Within r²SCAN, MgIrGe (space group P4/nmm, tetragonal) is found to have a DOS at the Fermi level (SOC included) of 0.43 per eV per atom.

Ta2PdSe2S4 (space group C2/m) was studied in HSE06 + SOC, where its intrinsic carrier density at 300 K equals 1.7e+20 cm^-3, its intrinsic carrier density at 600 K equals 2.2e+20 cm^-3 and its intrinsic carrier density at 900 K equals 2.8e+20 cm^-3.

MnFe3 (space group Fm-3m, cubic) was studied in r²SCAN, where its net spin moment equals 2.9 μ_B/atom.

the PbHfO3/BaSnO3 interface on a (001) SrHfO3 substrate was studied in a dielectric-dependent hybrid + SOC, where its VBM of PbHfO3 relative to BaSnO3 equals 1.243 eV, its theoretical E_g(PbHfO3) equals 3.588 eV and its theoretical E_g(BaSnO3) equals 3.259 eV.

hexagonal RbZnF3 (space group P63/mmc) was studied in r²SCAN, where its average volume per atom equals 14 Å³/atom. In experiments on RbZnF3 (P63/mmc), the volume is 14.50 Å³/atom (diffraction).

Within r²SCAN, La2MgIr3Al4 (space group P-4m2, tetragonal) is found to have a DOS at the Fermi level (SOC included) of 0.65 per eV per atom and a cohesive energy with SOC of 5.04 eV per atom.

Within r²SCAN, ScGe3 (space group Cmcm) is found to have a room-temperature resistivity of 21 μΩ cm.

Ga2GeTe (space group I-42d, tetragonal) was studied in r2SCAN+rVV10, where its ΔE_f equals -0.2 eV per atom.

Within r2SCAN with HSE06 band edges, v_Ga in Ca3Ga2P4 (space group C2/c, monoclinic) (in the growth that favours it most) (remark: further charges may be stable) is found to have a ΔH_f (E_F = E_VBM + E_g/2) of 1.55 eV.

Within r2SCAN+D3(BJ), a sheet of Zr3TaSe8 (space group R-3m) (1 layer) is found to have an E_vac − E_F of 5.1 eV.

Within r²SCAN, SrAg4Ge2 (space group Cmmm, orthorhombic) is found to have an EFG V_zz (Sr) of 1.15 ×10²¹ V/m², an asymmetry parameter η of the Sr EFG tensor of 0.26, an unsigned quadrupole coupling constant (QCC) of Sr of 8.46 MHz, a highest zero-field quadrupole resonance frequency of the Sr nuclei of 1.40 MHz, an EFG V_zz (Ge) of 7.83 ×10²¹ V/m² and an asymmetry parameter η of the Ge EFG tensor of 0.04.

Within r2SCAN+rVV10, Mn(SCN)2 (space group C2/m) is found to have a ΔE_hull of 268 meV atom⁻¹, an atomisation energy per atom of 5.03 eV per atom and a calculated density of 2.33 g/cm³.

PdCu3Zn (space group C2/m, monoclinic) was studied in r²SCAN, where its average Bader volume of Pd equals 16.2 Å³, its average Bader volume of Cu equals 11.8 Å³ and its average Bader volume of Zn equals 11.5 Å³.

Ca4Ir7As6 (space group Im-3m) was studied in r²SCAN, where its Im ε_inter at ħω = 0.5 eV equals 40, its Im ε_inter at ħω = 0.75 eV equals 25, its Im ε_inter at ħω = 1 eV equals 20, its Im ε_inter at ħω = 1.25 eV equals 16, its Im ε_inter at ħω = 1.5 eV equals 23 and its Im ε_inter at ħω = 2 eV equals 18.

YAg7O12 (space group Im-3, cubic) was studied in HSE, where its theoretical band gap E_g equals 0.0 eV.

Within r²SCAN, LaY2Al (space group Immm) is found to have an EFG V_zz (Al) of 0.15 ×10²¹ V/m², an asymmetry parameter η of the Al EFG tensor of 0.48, an unsigned quadrupole coupling constant (QCC) of Al of 0.545 MHz and a highest zero-field quadrupole resonance frequency of the Al nuclei of 0.157 MHz.

Mn5Co (space group Cmmm, orthorhombic) was studied in r²SCAN, where its ΔE_f equals -0.1 eV per atom.

Ba2Cu2NiO2Se2 (space group I4/mmm, tetragonal) was studied in AM05 (remark: doubtful), where its degree of spin polarisation around E_F equals -25.74 % and its highest spin magnetic moment among all atomic sites equals 0.210 μ_B.

Within HSE, Y2C (space group P63/mmc) is found to have a theoretical band gap E_g of 0.0 eV. Experiment gives Y2C (R-3m) a band gap of 0 eV (metallic, no gap).

Within r²SCAN, BaAg2ZnSn (space group Imm2, orthorhombic) is found to have a shear modulus of 19.4 GPa, an elastic modulus (E) of 51.9 GPa, a Poisson's ratio ν of 0.34, a calculated density of 7.17 g/cm³, a bulk modulus of elasticity of 53.4 GPa and a universal anisotropy of 1.3.

SrTaGe3 (space group P6_3/mmc, hexagonal) was studied in r²SCAN, where its absorptive part ε_2 of the interband dielectric function averaged from 800 to 2500 nm equals 25.

Within r²SCAN, NbPd5P (space group P4/mmm, tetragonal) is found to have a ρλ product along the least favorable axis of 34.5 ×10⁻¹⁶ Ω m² and a degree of transport spin polarisation of 3 %.

Mo5O12 (space group Pbcn) was studied in HSE, where its theoretical band gap E_g equals 2.1 eV.

Within r2SCAN+rVV10, RbCeCuSe3 (space group Cmcm, orthorhombic) is found to have an EFG V_zz (Rb) of -1.52 ×10²¹ V/m², an asymmetry parameter η of the Rb EFG tensor of 0.77, an unsigned quadrupole coupling constant (QCC) of Rb of 4.89 MHz, a highest zero-field quadrupole resonance frequency of the Rb nuclei of 2.67 MHz, an EFG V_zz (Cu) of 0.26 ×10²¹ V/m² and an asymmetry parameter η of the Cu EFG tensor of 0.33.

RuIn3 (space group P4_2/mnm, tetragonal) was studied in r²SCAN, where its orientation-averaged linear CTE (1000 K) equals 8.5 ppm/K and its orientation-averaged linear CTE (1300 K) equals 8.5 ppm/K.

CdSnGePAs (space group P1, triclinic) was studied in PET-MAD-S 1.6 (machine-learned potential) (remark: without LO-TO splitting), where its highest-frequency Γ mode without LO–TO splitting equals 329 cm-1.

PZT 75/25 (Pb4Zr3TiO12) (space group P1, triclinic) was studied in r²SCAN, where its vibrational free energy F_vib at T = 50 K equals 52 meV atom⁻¹, its vibrational free energy F_vib at T = 100 K equals 48 meV atom⁻¹, its vibrational free energy F_vib at T = 200 K equals 33 meV atom⁻¹, its vibrational free energy F_vib at T = 298 K equals 9 meV atom⁻¹, its vibrational free energy F_vib at T = 600 K equals -102 meV atom⁻¹ and its vibrational free energy F_vib at T = 1000 K equals -307 meV atom⁻¹.

Ca3Zn3Si (space group C2/m, monoclinic) was studied in r²SCAN, where its CIE L* equals 75, its a* value equals 4, its b* value equals 0.00 and its CIE 1976 a,b chroma equals 4.

Within r²SCAN, Nd4B4O11F2 (space group C2/c, monoclinic) is found to have a highest infrared-active longitudinal optical mode frequency of 1392 cm-1.

Within HISS+SOC, rock-salt GaTe (space group Fm-3m) (-3% uniaxial strain along [111], other dimensions held) is found to have a theoretical band gap E_g of 0.0 eV. In the lab, unstrained GaTe (C2/m) shows a band gap of 1.66 eV (298 K).

Within r2SCAN with HSE06's shift, glassy Sn6Ge30As5Te59 (remark: a learned potential made the glass) is found to have a n (λ = 1550 nm) of 4.664.

Within GGA-PBEsol, Hf2InC (space group R-3m) is found to have a DOS within ~0.2 eV of E_F of 0.236 states/eV per atom, an average Fermi velocity of 6.280 10⁵ m/s, a Drude plasma energy ħω_p averaged over directions of 4.137 eV, a Drude plasma frequency for light polarized in the basal plane of 4.814 eV, a Drude plasma frequency for light polarized along c of 2.231 eV and a bulk resistivity × MFP, directional mean of 19.82 10⁻¹⁶ Ω m².